MS2 predicts that rhombohedral LiScS2 (R-3m, No. 166) has a directionally averaged hole effective mass (harmonic mean) of 0.541 m0.
PBEsol predicts that NaCl-type NaI has a directionally averaged hole effective mass (harmonic mean) of 0.735 m0, a Voigt–Reuss–Hill shear modulus of 9.12 GPa, a Young's modulus E in the Hill approximation of 23.24 GPa, a second-order elastic constant C11 of 36.07 GPa, a second-order elastic constant C12 of 7.60 GPa and a second-order elastic constant C44 of 6.72 GPa. In the lab, it shows a shear modulus of 8.4 GPa, a Young's modulus of 22 GPa, a C11 of 30.1 GPa (at 300 K, on a single crystal), a C12 of 9.12 GPa (cubic, single crystal) and a C44 of 7.42 GPa (NaCl type, single crystal, 298 K).
PBE+D3 gives rutile GeO2 (P42/mnm, No. 136) a directionally averaged hole effective mass (harmonic mean) of 1.334 m0.
PBE gives ZnLu2S4 (Fd-3m) a directionally averaged hole effective mass (harmonic mean) of 0.440 m0.
PBEsol gives monoclinic Rb4Pd3Ni3S8 (C2, No. 5) (+1% biaxial strain in the (001) plane) (remark: doubtful) a directionally averaged hole effective mass (harmonic mean) of 3.490 m0.
TASK predicts that rock-salt BaSe (Fm-3m) (-1% uniaxial strain along [110]) has a directionally averaged hole effective mass (harmonic mean) of 0.563 m0.
r2SCAN predicts that cubic SrF2 (Fm-3m, No. 225) (-1.5% biaxial strain in the (110) plane) has a directionally averaged hole effective mass (harmonic mean) of 2.168 m0.
PBEsol predicts that hexagonal LaLuO3 (P-6m2, No. 187) has a directionally averaged hole effective mass (harmonic mean) of 1.743 m0, a Voigt–Reuss–Hill shear modulus of 39.31 GPa, a Young's modulus E in the Hill approximation of 105.4 GPa, a second-order elastic constant C11 of 143.7 GPa and a second-order elastic constant C12 of 94.12 GPa.